Computed values

Ca3Tl2Cd (P-3m1) was studied in LDA, where its mean atomic volume equals 26.1 Å^3/atom. Within r²SCAN, LaGd7Be4O16 (P1) is found to have a volumetric mass density of 7.83 g/cc, an energy relative to competing phases of 42 meV atom⁻¹ and a cohesive energy of 6.78 eV/atom. ThRu2Si2 (I4/mmm) was studied in r²SCAN, where its ρ(300 K) equals 17.8 μΩ cm. Within PBEsol+DMFT at 600 K with a fixed double counting, paramagnetic, Co3CdN (Pm-3m) (double counting: fixed, kelvin: 600) is found to have a DMFT spectral gap in the paramagnetic state of 0.0 eV, a m*/m_band (DMFT) of 2.6, a coefficient of the T-linear electronic heat capacity per formula unit in DMFT of 58.4 mJ/(mol K²), a max. long-lived local moment mz (DMFT, PM phase) of 0.7 Bohr magnetons and a largest DMFT instantaneous on-site magnetic moment (z component) of 1.54 Bohr magnetons. Within r2SCAN+D3(BJ), a sheet of Sn2S3Se (Cm) (1 layer) is found to have an energy of cleavage of 0.28 J/m2. BaBe(OH)4 (I41/a) was studied in r2SCAN+rVV10, where its E_f equals -1.93 eV/atom. Within r²SCAN, Y4Ni4Si7 (Cmcm) is found to have an energy relative to competing phases of 18 meV atom⁻¹, a cohesive energy of 5.38 eV/atom and a N(EF) of 0.39 per eV per atom. Within a learned potential, on a structure that the potential relaxed and DFT didn't, TbMnMoO6 (P21) is found to have a mean atomic volume of the structure optimised with a machine-learned potential and not with DFT of 12.11 Å^3/atom, a MLIP formation energy (MLIP-relaxed structure, no DFT relaxation) of -2.561 eV/atom and a machine-learned force field energy above the hull of competing phases (MLFF-optimised geometry, not optimised by DFT) of 59 meV atom⁻¹. Within PBE, CaTiN2 (Pmmn) is found to have a volumetric mass density of 3.55 g/cc and a cohesive energy of 5.84 eV/atom. Experimentally, LuAuGe (P63mc) has a resistivity of 90 μΩ cm (polycrystal, 300 K). Within PBEsol, LuAuGe (P63mc) (remark: doubtful) is found to have a ρ(300 K) of 69.2 μΩ cm. In the lab, LiBr(H2O) (phase not stated) shows a density of 2.51 g/cm³. LiBr·H2O (Cmcm) was studied in r²SCAN, where its volumetric mass density equals 2.75 g/cc and its cohesive energy equals 3.44 eV/atom. Experiment gives HfTiO4 (Pbcn) a static permittivity of 33.3 (ceramic, quenched (high) form). Within PBEsol, HfTiO4 (P21/m) is found to have a static εr of 24.1. Experimentally, ZrO2 (phase not stated) has a surface electron affinity of 2.4 eV. The (100) surface of ZrO2 (Pca21) (5.3 Å film) was studied in PBE, where its surface electron affinity (EA) equals 3.49 eV. tetragonal perovskite PbTiO3 (at 10 GPa) was studied in PBE, where its hole eff. mass (directional harmonic avg.) equals 0.441 m₀. Ge2Bi3SbTe8 (Pm) was studied in rev-vdW-DF2, where its mean atomic volume equals 32.1 Å^3/atom. Within PBE, LaRh3B2 (P6/mmm) is found to have a volumetric mass density of 9.41 g/cc, an energy relative to competing phases of 14 meV atom⁻¹, a cohesive energy of 6.32 eV/atom and a N(EF) of 0.52 per eV per atom. In experiments on Y2P4O13 (C2221), the volume is 13.56 Å³/atom (diffraction). Within r²SCAN, Y2P4O13 (C2221) is found to have a mean atomic volume of 13.8 Å^3/atom. Nb2Co2GaSb (R3m) was studied in r²SCAN, where its volumetric mass density equals 8.39 g/cc and its cohesive energy equals 5.02 eV/atom. Within r²SCAN, CsNbTeBr4 (Imm2) is found to have a net spin moment of 0.00 Bohr magnetons per atom. Sr2Co2O5 (Amm2) was studied in r2SCAN+U, where its volumetric mass density equals 5.13 g/cc and its energy relative to competing phases equals 19 meV atom⁻¹. Within PBEsol, Hf2Al (I4/mcm) (on the lattice of Hf2Ni) is found to have a phonon resistivity ρph perpendicular to c at T = 300 K of 35.99 μΩ cm, a phonon-limited resistivity along the c axis at 300 K of 26.43 μΩ cm, a λe-ph of 0.529 and a mean free path of electrons at 300 K of 3.676 nm. Within r²SCAN, Li2SrCaN2 (P4mm) is found to have a mean atomic volume of 13.2 Å^3/atom. Within r²SCAN, La2GaMoO6 (P21/c) is found to have an E_f of -2.87 eV/atom. In the lab, Li2GeO3 (Cmc21) shows a volume of 10.66 Å³/atom (diffraction). Li2GeO3 (C2/m) was studied in r2SCAN0, where its mean atomic volume equals 8.2 Å^3/atom. Within HSE06, ThRu4P12 (Im-3) is found to have an E_f of -0.88 eV/atom. A freestanding sheet of Cu2SO4 (Fddd) (3 layers) was studied in r2SCAN+D4, where its energy of cleavage equals 0.57 J/m2. Sn3Ge2Sb2Te8 (P-3m1) was studied in r2SCAN+rVV10, where its E_f equals -0.16 eV/atom. BaSc2OF6 (P4/mbm) was studied in r²SCAN, where its bulk modulus K equals 93 GPa. Na2ZrS3 (C2/m) was studied in DD-r2SCANH with spin-orbit coupling, where its theoretical bandgap equals 3.21 eV. Within r²SCAN, MgIn2 (P-3m1) is found to have an electrical resistivity of a square nanowire 8 nm wide at 300 K (r2SCAN) of 18.2 μΩ cm. Within PBEsol, cubic AlP is found to have a hole eff. mass (directional harmonic avg.) of 0.342 m₀, a G_Hill of 45.99 GPa, a Hill Young's modulus EH of 117.3 GPa, a C11 of 128.3 GPa and a C12 of 66.13 GPa. Ti3Tc2Ag7 (P4/mmm) was studied in PBEsol, where its mean atomic volume equals 16.1 Å^3/atom.